First-principles data

r²SCAN predicts that Cu4BiAs2PS4 (space group Pm) has an average DOS within approximately ±0.4 eV of the Fermi level of 0.116 states/eV per atom.
r2SCAN+rVV10 gives NaH2P3O6F6 (space group Cc) an enthalpy of formation of -2.38 eV/atom.
r²SCAN gives hexagonal KCo₂In₉ (space group P6/mmm) an atomic volume of 23.4 Å³ per atom. As measured, KCo2In9 (P6/mmm) has a volume of 23.63 Å³/atom (293 K, diffraction).
r²SCAN predicts that tetragonal La₂VO₅ (space group I4mm) has an atomic volume of 14.3 Å³ per atom.
r²SCAN predicts that orthorhombic Rb₂CoO₃ (space group Cmcm) has a maximum local moment m_max of 2.76 Bohr magnetons, a magnetic polarization J of 0.00 T and an energy advantage of parallel spin alignment over the best alternative arrangement of -380 meV per magnetic atom.
r²SCAN predicts that SrInAsO (space group R3m) has a total magnetic moment per atom of 0.00 Bohr magnetons per atom.
r2SCAN+rVV10 gives SrCu2O2 (space group I41/amd) a ρ_calc of 5.71 g/cm3, an energy above the convex hull of competing phases of 41 meV atom⁻¹ and an atomisation energy per atom of 4.73 eV/atom. In experiments on SrCu2O2 (I41/amd), the density is 5.51 g/cm³ (single crystal, direct density measurement).
r2SCAN+U predicts that CoMnO2 (space group Pmn21) has a computed smallest direct gap of 1.18 eV.
GGA-PBEsol gives B3 BeSe (external pressure of 4 GPa) an atomic volume of 16.1 Å³ per atom.
r2SCAN+U predicts that rhombohedral Co₃O₃(PO₄) (space group R3m) has a maximum local moment m_max of 2.84 Bohr magnetons, a magnetic polarization J of 0.00 T and an energy advantage of parallel spin alignment over the best alternative arrangement of -198 meV per magnetic atom.
HSE gives orthorhombic CaHfO₃ (space group Pnma) a computed smallest direct gap of 4.52 eV.
r²SCAN gives orthorhombic BaCeO₃ (space group Pnma) (spin-restricted) a ρ_calc of 6.30 g/cm3 and an atomisation energy per atom of 6.33 eV/atom. Experiment gives BaCeO3 (perovskite type, Pnma) a density of 6.355 g/cm³ (X-ray cell volume).
GGA-PBE gives tetragonal InBP₂ (space group P4̄m2) an atomic volume of 18.1 Å³ per atom.
GGA-PBE gives W3Ag (space group Cmmm) an enthalpy of formation of 0.33 eV/atom.
r²SCAN gives InIrS (space group Pmn21) a ρ_calc of 10.20 g/cm3, an atomisation energy per atom of 4.52 eV/atom and a N(E_F) of 0.10 per eV per atom.
r²SCAN gives C15 ScNi₂ a ρ_calc of 6.71 g/cm3, an atomisation energy per atom of 4.93 eV/atom and a N(E_F) of 0.625 per eV per atom.